monoclinic Al(SO4)F [#15]; r²SCAN; optical permittivity ε_opt 2.40; ionic permittivity 3.13; refractive index 1.55; birefringence magnitude 0.042; below-gap reflectance 0.046; high-frequency polarizability α∞ 5.81 Å³ per formula unit
hexagonal Sr3Ta6Si4O26 [#189]; HSE; optical permittivity ε_opt 3.56; refractive index 1.89; birefringence magnitude 0.138; below-gap reflectance 0.094; high-frequency polarizability α∞ 58.0 Å³ per formula unit
monoclinic bismuth pyrotitanate [#12]; HSE; optical permittivity ε_opt 4.73; refractive index 2.17; birefringence magnitude 0.087; below-gap reflectance 0.137; high-frequency polarizability α∞ 21.2 Å³ per formula unit
trigonal AgMgRuF6 [#163]; r2SCAN and HSE06; optical permittivity ε_opt 2.40; ionic permittivity 2.77; refractive index 1.55; birefringence magnitude 0.042; below-gap reflectance 0.047; high-frequency polarizability α∞ 9.61 Å³ per formula unit
monoclinic InNb3O9 [#4]; r²SCAN; optical permittivity ε_opt 5.41; ionic permittivity 43.3; refractive index 2.33; birefringence magnitude 0.052; below-gap reflectance 0.159; high-frequency polarizability α∞ 22.4 Å³ per formula unit
WMo2Se2S4 [P3m1]; r2SCAN and r2SCAN+rVV10; optical permittivity ε_opt 11.3; ionic permittivity 0.10; refractive index 3.37; birefringence magnitude 1.484; below-gap reflectance 0.294; high-frequency polarizability α∞ 32.4 Å³ per formula unit
monoclinic MgZn2Se3 [#9]; HSE; optical permittivity ε_opt 5.37; refractive index 2.32; birefringence magnitude 0.008; below-gap reflectance 0.158; high-frequency polarizability α∞ 20.3 Å³ per formula unit
orthorhombic rubidium tetracyanoplatinate [#74]; HSE; optical permittivity ε_opt 2.49; refractive index 1.58; birefringence magnitude 0.104; below-gap reflectance 0.050; high-frequency polarizability α∞ 18.4 Å³ per formula unit
triclinic BaSi7P10 [#1]; r²SCAN; optical permittivity ε_opt 10.0; ionic permittivity 3.69; refractive index 3.16; birefringence magnitude 0.076; below-gap reflectance 0.270; high-frequency polarizability α∞ 66.7 Å³ per formula unit
hexagonal Mn3TiO8 [#186]; HSE; optical permittivity ε_opt 6.27; refractive index 2.50; birefringence magnitude 0.305; below-gap reflectance 0.184; high-frequency polarizability α∞ 19.0 Å³ per formula unit
AgC3O2N4H3 [P-1]; r2SCAN and r2SCAN+rVV10; optical permittivity ε_opt 3.04; ionic permittivity 2.10; refractive index 1.74; birefringence magnitude 0.228; below-gap reflectance 0.073; high-frequency polarizability α∞ 12.8 Å³ per formula unit
tetragonal Sr2OSe [#129]; HSE; optical permittivity ε_opt 4.23; refractive index 2.06; birefringence magnitude 0.055; below-gap reflectance 0.119; high-frequency polarizability α∞ 12.1 Å³ per formula unit
orthorhombic BiCuSnS4 [#74]; HSE; optical permittivity ε_opt 9.72; refractive index 3.12; birefringence magnitude 0.064; below-gap reflectance 0.264; high-frequency polarizability α∞ 28.1 Å³ per formula unit
rhombohedral Ba4HfO6 [#167]; r²SCAN; optical permittivity ε_opt 4.01; ionic permittivity 20.6; refractive index 2.00; birefringence magnitude 0.051; below-gap reflectance 0.112; high-frequency polarizability α∞ 24.1 Å³ per formula unit
tetragonal hafnium titanate [#88]; r²SCAN; optical permittivity ε_opt 5.32; ionic permittivity 22.8; refractive index 2.31; birefringence magnitude 0.180; below-gap reflectance 0.156; high-frequency polarizability α∞ 8.97 Å³ per formula unit [observed: HfTiO4 (orthorhombic, Pbcn): refractive index = 2.08 (film, at 550 nm, as deposited, XPS Hf:Ti 0.48:0.52)]
monoclinic Y2MoO6; r²SCAN; optical permittivity ε_opt 4.37; ionic permittivity 13.1; refractive index 2.09; birefringence magnitude 0.077; below-gap reflectance 0.125; high-frequency polarizability α∞ 14.5 Å³ per formula unit
orthorhombic barium orthosilicate [#62]; r²SCAN (remark: has imaginary modes); optical permittivity ε_opt 2.94; ionic permittivity 8.18; refractive index 1.71; birefringence magnitude 0.003; below-gap reflectance 0.069; high-frequency polarizability α∞ 12.3 Å³ per formula unit [observed: refractive index = 1.83 (at 589 nm, greatest principal value, immersion)]
tetragonal Sr3AlHO4 [#140]; r²SCAN; optical permittivity ε_opt 3.46; ionic permittivity 12.8; refractive index 1.86; birefringence magnitude 0.007; below-gap reflectance 0.090; high-frequency polarizability α∞ 13.6 Å³ per formula unit
AgPdGaO4 [Imma]; HSE; optical permittivity ε_opt 7.04; refractive index 2.65; birefringence magnitude 0.426; below-gap reflectance 0.205; high-frequency polarizability α∞ 13.3 Å³ per formula unit
triclinic YCuW2O8 [#2]; r²SCAN; optical permittivity ε_opt 5.06; ionic permittivity 12.1; refractive index 2.25; birefringence magnitude 0.349; below-gap reflectance 0.148; high-frequency polarizability α∞ 21.2 Å³ per formula unit
trigonal BaCoO2 [#152]; HSE; optical permittivity ε_opt 3.93; refractive index 1.98; birefringence magnitude 0.028; below-gap reflectance 0.108; high-frequency polarizability α∞ 7.94 Å³ per formula unit
spinel Cu2GeO4 [#141]; HSE; optical permittivity ε_opt 4.09; refractive index 2.02; birefringence magnitude 0.215; below-gap reflectance 0.114; high-frequency polarizability α∞ 9.17 Å³ per formula unit
CaZn2As2 [P-3m1]; r²SCAN; optical permittivity ε_opt 10.8; ionic permittivity 8.05; refractive index 3.29; birefringence magnitude 0.120; below-gap reflectance 0.285; high-frequency polarizability α∞ 19.0 Å³ per formula unit
BaCuRuO5 [P-1]; HSE; optical permittivity ε_opt 8.81; refractive index 2.97; birefringence magnitude 0.546; below-gap reflectance 0.246; high-frequency polarizability α∞ 17.9 Å³ per formula unit
rhombohedral calcium stannate [#167]; r²SCAN (remark: has imaginary modes); optical permittivity ε_opt 3.89; refractive index 1.97; birefringence magnitude 0.037; below-gap reflectance 0.107; high-frequency polarizability α∞ 7.34 Å³ per formula unit; highest LO frequency of the IR-active modes 754 cm^-1
monoclinic SrAgF5 [#15]; r2SCAN and HSE06; optical permittivity ε_opt 3.42; ionic permittivity 3.94; refractive index 1.85; birefringence magnitude 0.465; below-gap reflectance 0.089; high-frequency polarizability α∞ 13.0 Å³ per formula unit
rhombohedral Ba2PCl [#166]; r2SCAN and r2SCAN+rVV10; optical permittivity ε_opt 5.12; ionic permittivity 8.79; refractive index 2.26; birefringence magnitude 0.220; below-gap reflectance 0.150; high-frequency polarizability α∞ 19.2 Å³ per formula unit
rhombohedral Sr6YGa(BO3)6 [#148]; r²SCAN; optical permittivity ε_opt 3.06; ionic permittivity 7.38; refractive index 1.75; birefringence magnitude 0.020; below-gap reflectance 0.074; high-frequency polarizability α∞ 38.0 Å³ per formula unit
tetragonal perovskite PbVO3; HSE06, on the structure from r2SCAN+U; optical permittivity ε_opt 5.15
monoclinic Sn2OF2 [#12]; HSE; optical permittivity ε_opt 4.36; refractive index 2.09; birefringence magnitude 0.178; below-gap reflectance 0.124; high-frequency polarizability α∞ 11.4 Å³ per formula unit
HgTeO3 [P-1]; HSE; optical permittivity ε_opt 4.40; refractive index 2.10; birefringence magnitude 0.050; below-gap reflectance 0.126; high-frequency polarizability α∞ 10.1 Å³ per formula unit
GaO [P41212]; HSE; optical permittivity ε_opt 3.57; refractive index 1.89; birefringence magnitude 0.114; below-gap reflectance 0.095; high-frequency polarizability α∞ 3.53 Å³ per formula unit